Calculated properties

rhombohedral Ba₂NiO₆Te (space group No. 166) / HSE06 / highest vibration at Γ, without the longitudinal shift, in HSE06: 764 cm⁻¹ [measured: highest zone-centre phonon = 752 cm⁻¹ (polycrystal, 300 K, Raman)]